Calculated properties

According to DFT-r2SCAN, orthorhombic Be2ZnSSe2 [#36] has a lowest optical-branch frequency at the BZ center (negative for an imaginary mode) of 84.61 cm^-1. According to PET-OMat-S (machine-learned potential), TaTi3CN3 [P4mm] has a lowest optical-branch frequency at the BZ center (negative for an imaginary mode) of 128.2 cm^-1. According to PET-OMAD-S (machine-learned potential), L12 NbIr3 (P = 2 GPa) has a lowest optical-branch frequency at the BZ center (negative for an imaginary mode) of 137.2 cm^-1. At the DFT-r2SCAN level, A15 V3Ir (strained +1.5% in shear between [001] and [110]) shows a lowest optical-branch frequency at the BZ center (negative for an imaginary mode) of 137.6 cm^-1. According to SevenNet-l3i5 (machine-learned potential), ilmenite-type sodium manganese trichloride has a lowest optical-branch frequency at the BZ center (negative for an imaginary mode) of 78.37 cm^-1. According to DFT-HSE06, cubic Ba3MgO (barium magnesium oxide) [#221] (-2% biaxial strain parallel to (001)) has a lowest optical-branch frequency at the BZ center (negative for an imaginary mode) of -96.33 cm^-1. At the DFT-PBEsol level, monoclinic CoInSi (cobalt indium silicide) [#11] (+3% biaxial strain parallel to (010)) shows a lowest optical-branch frequency at the BZ center (negative for an imaginary mode) of 100.8 cm^-1. At the PET-OMAD-S (machine-learned potential) level, cubic Rb3SbSe4 [#217] shows a lowest optical-branch frequency at the BZ center (negative for an imaginary mode) of 44.84 cm^-1. According to rVV10, C12H12S4 [P21/c] (at 1 GPa) has a lowest optical-branch frequency at the BZ center (negative for an imaginary mode) of 20.61 cm^-1. At the DFT-HSE06 level, orthorhombic intermetallic SrPtBi2 [#65] shows a lowest optical-branch frequency at the BZ center (negative for an imaginary mode) of 58.93 cm^-1. At the DFT (LDA) level, rhombohedral LiSr2O6I [#148] shows a lowest optical-branch frequency at the BZ center (negative for an imaginary mode) of 53.68 cm^-1. According to DFT-PBEsol, tetragonal Mg2ZnO3 (magnesium zinc oxide) [#139] (ε_[110] = -2.4%, uniaxial) has a lowest optical-branch frequency at the BZ center (negative for an imaginary mode) of 149.3 cm^-1, a lattice thermal conductivity at room temperature, averaged over x, y and z of 20.38 W/m-K, an in-plane (⊥ c) lattice thermal conductivity at room temperature of 23.46 W/m-K and a lattice thermal conductivity (κxx + κyy + κzz)/3 at room temperature with one isotope per element of 21.07 W/m-K. At the PET-MAD-S 1.6 (machine-learned potential) level, orthorhombic PbGe3Si [#44] shows a lowest optical-branch frequency at the BZ center (negative for an imaginary mode) of 33.13 cm^-1. At the rVV10 level, Mo4S5Se3 [Pm] shows a lowest optical-branch frequency at the BZ center (negative for an imaginary mode) of 28.09 cm^-1. At the DFT-PBEsol level, rhombohedral ordered Mg0.2Cd0.2Zn0.6S [#160] (+1% biaxial strain parallel to (0001)) shows a lowest optical-branch frequency at the BZ center (negative for an imaginary mode) of 34.28 cm^-1, a direction-averaged optical dielectric constant of 5.713, a directionally averaged long-wavelength refractive index of 2.390 and a Δn (ne − no) of -0.032. At the DFT-PBEsol level, ZnYGaSn [Pmmm] shows a lowest optical-branch frequency at the BZ center (negative for an imaginary mode) of 80.21 cm^-1. At the GFN1-xTB (tight binding) level, rhombohedral In3BP3As [#160] shows a lowest optical-branch frequency at the BZ center (negative for an imaginary mode) of 19.94 cm^-1. At the MACE-MPA-0 (machine-learned potential) level, rhombohedral germanium telluride (ε_[1-100] = +0.5%, uniaxial) shows a lowest optical-branch frequency at the BZ center (negative for an imaginary mode) of 106.0 cm^-1. According to rev-vdW-DF2, tetragonal intermetallic Ta3In [#123] (-2.4% biaxial strain parallel to (100)) has a lowest optical-branch frequency at the BZ center (negative for an imaginary mode) of 106.1 cm^-1. At the DFT-r2SCAN level, LaYInAl [F-43m] shows a lowest optical-branch frequency at the BZ center (negative for an imaginary mode) of 123.7 cm^-1. According to DFT-PBEsol, tetragonal intermetallic Hf5Ag [#123] has a lowest optical-branch frequency at the BZ center (negative for an imaginary mode) of 51.65 cm^-1. At the GFN1-xTB (tight binding) level, trigonal ordered Sn0.125Si0.375Ge0.5 [#156] shows a lowest optical-branch frequency at the BZ center (negative for an imaginary mode) of 36.61 cm^-1. According to r²SCAN+D4, hexagonal CaCdOS [#186] (keeping the CaCdOSe lattice) has a lowest optical-branch frequency at the BZ center (negative for an imaginary mode) of 48.26 cm^-1, a direction-averaged optical dielectric constant of 4.545, a directionally averaged long-wavelength refractive index of 2.132 and a Δn (ne − no) of -0.058. According to PET-OMat-S (machine-learned potential), orthorhombic intermetallic AgCu2Al [#25] has a lowest optical-branch frequency at the BZ center (negative for an imaginary mode) of 110.0 cm^-1. According to DFT-r2SCAN, trigonal Ga3Al3P5As [#156] has a lowest optical-branch frequency at the BZ center (negative for an imaginary mode) of 49.95 cm^-1, a lattice thermal conductivity at room temperature, averaged over x, y and z of 46.92 W/m-K, an in-plane (⊥ c) lattice thermal conductivity at room temperature of 54.89 W/m-K and a lattice thermal conductivity (κxx + κyy + κzz)/3 at room temperature with one isotope per element of 47.88 W/m-K. At the PET-OMat-S (machine-learned potential) level, monoclinic B4N3P [#6] shows a lowest optical-branch frequency at the BZ center (negative for an imaginary mode) of 270.6 cm^-1. According to DFT-HSE06, Cr3Si-type Ti3Pt (P = 4.5 GPa) has a lowest optical-branch frequency at the BZ center (negative for an imaginary mode) of 123.2 cm^-1. According to DFT-PBEsol, cristobalite-type germanium dioxide [#92] has a lowest optical-branch frequency at the BZ center (negative for an imaginary mode) of 69.49 cm^-1 and an in-plane (⊥ c) lattice thermal conductivity at room temperature of 4.648 W/m-K. Experimentally, GeO2 (P42/mnm) has a thermal conductivity of 52.9 W/(m K) (film, 1100 nm, along c, 300 K, time-domain thermoreflectance). At the PET-OMat-S (machine-learned potential) level, monoclinic PdSe2 (palladium diselenide) [#14] (P = 2 GPa) shows a lowest optical-branch frequency at the BZ center (negative for an imaginary mode) of 73.49 cm^-1. At the DFT-r2SCAN level, orthorhombic intermetallic Ti6Nb3NiPd2 [#65] (strained +1.12% in shear between [100] and [001]) shows a lowest optical-branch frequency at the BZ center (negative for an imaginary mode) of 81.62 cm^-1. According to DFT-PBEsol, tetragonal Cs2POF5 [#107] has a lowest optical-branch frequency at the BZ center (negative for an imaginary mode) of 57.23 cm^-1, a direction-averaged optical dielectric constant of 2.149, a directionally averaged long-wavelength refractive index of 1.466 and a Δn (ne − no) of -0.003. At the DFT-HSE06 level, trigonal Cs4Sn3PbSb4 (cesium tin lead antimonide) [#156] (-1.6% biaxial strain parallel to (10-10)) shows a lowest optical-branch frequency at the BZ center (negative for an imaginary mode) of 32.97 cm^-1.